Within an estimate of Ce³⁺'s light (PBEsol ΔSCF and a learned potential's force constants, scaled to measurement), YSeBr (Pmmn) is found to have an estimated Ce³⁺ 5d–4f photoluminescence (PL) energy of 2.83 eV.

Within r2SCAN+U+rVV10, black dioptase (CuSiO3) (R-3) is found to have a theoretical density of 2.99 g/cm3 and an energy above the convex hull of competing phases of 62 meV/atom.

PrPt (Pnma) was studied in r2SCAN (remark: metallic, and in good metals electrons carry most of the heat), where its ratio of bulk to shear moduli (K/G) equals 3.21, its longitudinal sound velocity equals 3.50 km/s, its transverse sound velocity equals 1.64 km/s, its average sound velocity equals 1.85 km/s, its Debye characteristic temperature equals 189 K and its minimum phonon thermal conductivity equals 0.45 W/(m K).

Within r2SCAN + SOC, NaBaNbSe$_4$ (P2$_1$/m) is found to have a hole-band spin splitting of 0.00 meV, a linear-in-k valence-band spin-splitting parameter of 0.00 eV Å, a conduction-band spin splitting of 0.00 meV and a conduction-band spin-splitting coefficient α of 0.00 eV Å.

BaGeN2 (Cmce) was studied in r2SCAN, where its volume per atom equals 16.6 Å³ per atom.

Within r2SCAN and r2SCAN+rVV10, BaBi$_2$SnS$_6$ (R3) (remark: signs depend on the cell's orientation) is found to have an electro-optic coefficient r$_{33}$ of 11.2 pm/V, an electro-optic coefficient r$_{41}$ of -5.02 pm/V, an electro-optic coefficient r$_{11}$ of -4.72 pm/V, an electro-optic coefficient r$_{51}$ of 3.93 pm/V, an electro-optic coefficient r$_{13}$ of 2.54 pm/V and an electro-optic coefficient r$_{22}$ of -0.69 pm/V.

CaLaPtCu(1 0 0) surface (Amm2) (top layer half a layer of CaPt, then LaCu) was studied in r2SCAN, where its surface formation energy equals 1.07 J/m2.

NaCrHfS$_4$ (P2/m) was studied in r2SCAN, where its ΔH$_f$ equals -1.51 eV per atom.

LaAuAs (P3m1) was studied in r2SCAN, where its bulk modulus equals 87 GPa.

CuHg$_2$AlS$_4$ (I-4) was studied in r2SCAN, where its r2SCAN Boltzmann-transport lattice thermal conductivity κ$_l$ along the best-conducting direction at 300 K equals 0.87 W/(m K).

Within r2SCAN, CrFe2Rh5 (Pbam) is found to have a ħω_p of 4.27 eV, an RMS Fermi velocity of 3.24 ×10⁵ m/s, a λ × ρ$_0$ of 9.67 ×10⁻¹⁶ Ω m², a smallest principal plasma frequency of 4.02 eV, a maximum plasma frequency of 4.46 eV and a figure of merit ρλ along the optimal transport axis of 9.33 ×10⁻¹⁶ Ω m².

Sc2OsAu (Fm-3m) was studied in r2SCAN, from the Fermi surface, where its mean free-carrier plasma frequency ω$_{pl}$ equals 5.90 eV.

Within HSE06 + SOC, hole transport in Ba$_3$Si$_6$O$_{12}$N$_2$ (P-3) is found to have a Seebeck coefficient S at T = 600 K and doping concentration 1e+18 cm⁻³ of 760 μV/K, a Seebeck coefficient S at T = 600 K and doping concentration 1e+19 cm⁻³ of 561 μV/K, a Seebeck coefficient S at T = 600 K and doping concentration 1e+20 cm⁻³ of 364 μV/K and a Seebeck coefficient S at T = 600 K and doping concentration 1e+21 cm⁻³ of 170 μV/K.

Cd$_5$(BO$_3$)$_3$F (Cm) was studied in r2SCAN (remark: without LO-TO splitting), where its ω$_{max}$(Γ) equals 1338 cm^-1.

ZrTi$_2$Ni$_9$ (R-3m) was studied in r2SCAN, where its 450 nm reflectance equals 66 %, its 550 nm reflectance equals 66 %, its 633 nm reflectance equals 62 % and its 650 nm reflectance equals 62 %.

Zn$_3$Sn$_2$O$_7$(1 0 0) surface (Cmc2$_1$) (top layer ZnO, then O, from the bulk band edges) was studied in r2SCAN, where its CBM depth below vacuum equals 4.83 eV.

Ti$_2$IrNi$_3$ (R-3m) was studied in HSE06, where its theoretical VBM–CBM gap equals 0.00 eV.

Within GAM, ZrNi7 (P-6m2) (on the lattice of NbNi7) is found to have a magnetic moment per atom of 0.22 μ_B/atom.

Within r2SCAN + SOC, ZnGeAsP (I2$_1$2$_1$2$_1$) (remark: The undoped crystal's own electrons and holes change the coefficient by 10 μV/K or more up to 10¹⁸ per cm³ at 900 K, and the second set's often at heavier doping and lower temperature too. Those values hang on the gap, and on giving electrons and holes the same relaxation time. r2SCAN usually makes a gap too narrow. HSE06 gives these bands a gap of 1.60 eV) is found to have an intrinsic a-axis conductivity per unit relaxation time (σ$_a$/τ) at T = 600 K of 0.00010 ×10¹⁸ per Ω m s, an intrinsic a-axis conductivity per unit relaxation time (σ$_a$/τ) at T = 900 K of 0.0095 ×10¹⁸ per Ω m s, a σ$_b$/τ (undoped, 600 K) of 0.00010 ×10¹⁸ per Ω m s, a σ$_b$/τ (undoped, 900 K) of 0.0093 ×10¹⁸ per Ω m s, a ratio of c-axis electrical conductivity to relaxation time at 600 K without doping of 0.00010 ×10¹⁸ per Ω m s and a ratio of c-axis electrical conductivity to relaxation time at 900 K without doping of 0.0096 ×10¹⁸ per Ω m s.

Within LDA, TiIr2 (Pnma) (remark: doubtful: it includes the strain energy of another functional's geometry) is found to have an E − E(Cmmm) of 46.76 meV/atom.

Within TASK, LiScTe$_2$ (P-3m1) is found to have an electron effective mass of 0.67 m₀.

The V$_\text{As}$ defect in In$_4$Sb$_3$As (P-43m) was studied in a hydrogen-like model (on r2SCAN+rVV10's band mass) (remark: a hydrogen-like estimate), where its donor level below the CBM (HSE06) equals 0.00 eV.

Within r2SCAN, Y$_6$MgRh$_2$ (Immm) is found to have a volume per atom of 26.5 Å³ per atom.

PdCoSi$_2$ (P2$_1$) was studied in PBEsol, where its lowest Γ-point phonon frequency excluding acoustic modes (imaginary reported as negative) equals 103.6 cm^-1.